DFT results

Q: What does r2SCAN+U give for rhombohedral CrZnF6 (R-3)?
A: The compression modulus is 32 GPa.

Q: What does r2SCAN give for Pb6Sb6S17 (P21212)?
A: The average volume per atom is 25 A^3/atom.
In experiments on it, the volume is 24.61 Å³/atom (diffraction).

Task: estimate the r2SCAN+rVV10 result for a film of Ga(010) on NaF(001) (remark: this method failed a lab check: a work of adhesion's change between two substrates).
Answer: W_sep 0.22 J/m2, work of adhesion (capped at twice the metal surface energy) 0.22 J/m2 and Young's contact angle 147 deg

Task: estimate the r2SCAN result for orthorhombic Al2Ga4Sr (Immm).
Answer: optical dielectric constant (real part, 633 nm) 3.5 and imaginary dielectric function ε2(633 nm) 36